Calculated properties

r2SCAN meta-GGA run on orthorhombic Fe2Pd8Pt (#71) finished: calculated band gap with spin-orbit coupling = 0.00 eV
r2SCAN meta-GGA run on orthorhombic ScBiOS2 (#46) finished: volume = 19 Å³ per atom
r2SCAN meta-GGA run on tetragonal Ho2InGe2 (#127) finished: states at the Fermi level = 0.44 per eV per atom
DD-RSH-CAM run on chalcopyrite CdSnP2 (#122), +2.25% shear deformation between [001] and [100] finished: calculated smallest direct gap = 1.076 eV [measured: unstrained CdSnP2 (I-42d): band gap 1.17 eV]
r2SCAN meta-GGA run on tetragonal Ca2NiCu4Ga3 (#115) (remark: metallic, and in good metals electrons carry most of the heat) finished: bulk over shear modulus = 3.98, longitudinal sound speed = 4.35 km/s, transverse sound speed = 1.89 km/s, mean sound speed = 2.13 km/s, Debye temperature = 248 K, minimum lattice thermal conductivity = 0.69 W/(m K)
r2SCAN meta-GGA run on monoclinic CuAs2O6 (#12), T/K = 300 finished: median speed (heat carriers along the worst direction) = 2.1 km/s, median lifetime (heat carriers along the worst direction) = 12 ps
r2SCAN meta-GGA run on orthorhombic Ba(AsF6)(BF4) (#62) finished: energy above hull = 0.0 meV/atom, cohesive energy = 4.61 eV/atom, density = 3.44 g/cm³
r2SCAN meta-GGA run on tetragonal Ba2AuIn4Ga3 (#115) finished: states at the Fermi level per eV per atom of its element (Ba 5d) = 0.37, states at the Fermi level per eV per atom of its element (Au 5d) = 0.098, states at the Fermi level per eV per atom of its element (In 5s) = 0.055, states at the Fermi level per eV per atom of its element (In 5p) = 0.31, states at the Fermi level per eV per atom of its element (Ga 4s) = 0.041, states at the Fermi level per eV per atom of its element (Ga 4p) = 0.29
r2SCAN meta-GGA run on orthorhombic ScCoRu (#74) finished: log moment slope with log volume = 1.58, hydrostatic bulk modulus = 156 GPa
r2SCAN meta-GGA run on orthorhombic Ta4Ni9Cu3 (#25) finished: states at Fermi level with spin-orbit coupling = 0.44 per eV per atom, cohesive energy with spin-orbit coupling = 5.42 eV/atom
PBEsol, with independent particles run on orthorhombic DyCoSn (#62), gap: HSE06, wavelength: 193, period: 100, width: 30, height: 150 finished: film's refractive index n at 193 nm = 1.53, film's extinction coefficient k at 193 nm = 2.16
r2SCAN+U run on MgMn2MoO6 (P-1) finished: net moment = 0.0 μB per atom
r2SCAN meta-GGA run on Ta3Au (P4/mmm) finished: absorption of a small sphere in water (400 to 700 nm) = 15 μm²/μm³, absorption of a small sphere in water (700 to 1350 nm) = 4.2 μm²/μm³
r2SCAN meta-GGA run on topaz (Al2SiO4F2) finished: highest polar longitudinal frequency = 1052 cm-1
HSE06 hybrid DFT run on tetragonal NaCdScF6 (#102) finished: calculated least direct gap = 7.62 eV, calculated band gap with spin-orbit coupling = 7.50 eV
r2SCAN+rVV10 run on orthorhombic Pd3S(001) deposited on cubic Cu(111), coincidence cell 3 finished: shortest distance across = 2.31 Å
r2SCAN meta-GGA run on half-Heusler ScNiSb (#216), Mössbauer signal from 121Sb nuclei finished: isomer shift against InSb (Sb) = 2.53 mm/s, quadrupole coupling (Sb) = 0.00 mm/s
DFT (PBEsol) run on Ga3SbNAs3 (Pmm2), on the lattice of Ga3AlNAs3 (remark: without LO-TO splitting) finished: top optical phonon = 447 cm⁻¹
r2SCAN meta-GGA run on rhombohedral ordered Ga0.5Al0.5Te0.5S0.5 (#160) finished: change of the gap with temperature near 300 K at a fixed lattice, with r2SCAN's phonons = -0.496 meV/K
r2SCAN meta-GGA run on Lu2Sn2O7 (Fd-3m) finished: lattice thermal conductivity along a at 300 K by the Boltzmann equation in r2SCAN = 2.43 W/(m K), lattice thermal conductivity along b at 300 K by the Boltzmann equation in r2SCAN = 2.43 W/(m K), lattice thermal conductivity along c at 300 K by the Boltzmann equation in r2SCAN = 2.43 W/(m K), free path beyond which half of the heat is carried at 300 K by the Boltzmann equation in r2SCAN = 24.2 nm, mean lattice thermal conductivity with one isotope of each element at 300 K by the Boltzmann equation in r2SCAN = 2.44 W/(m K), share of the heat-carrying phonons' scattering that is by four-phonon collisions at 300 K by the Boltzmann equation in r2SCAN = 17.0 %
r2SCAN meta-GGA run on Dy3WO6(BO3) (P63) (remark: signs depend on the cell's orientation) finished: piezoelectric strain coefficient (d14) = -4.2 pC/N, piezoelectric strain coefficient (d15) = 10.8 pC/N, piezoelectric strain coefficient (d31) = 0.6 pC/N, piezoelectric strain coefficient (d33) = 1.3 pC/N
r2SCAN meta-GGA run on Sr2Ge3Se8 (C2/m), at 4 GPa finished: lattice constant a = 14.45 Å, lattice constant b = 7.372 Å, lattice constant c = 6.424 Å, density = 5.220 g/cm³, mean distance to the nearest neighbour = 2.572 Å, shortest distance from Ge to its first shell of neighbours = 2.485 Å
r2SCAN+U run on trigonal ScCrNbO6 (#163) finished: electron mass (in the ab plane) = 1.3 m_e, electron mass (along c) = 1.9 m_e
r2SCAN meta-GGA run on orthorhombic Y4CS3 (#65) (remark: metallic, and in good metals electrons carry most of the heat) finished: bulk over shear modulus = 1.46, longitudinal sound speed = 6.38 km/s, transverse sound speed = 3.82 km/s, mean sound speed = 4.23 km/s, Debye temperature = 463 K, minimum lattice thermal conductivity = 1.1 W/(m K)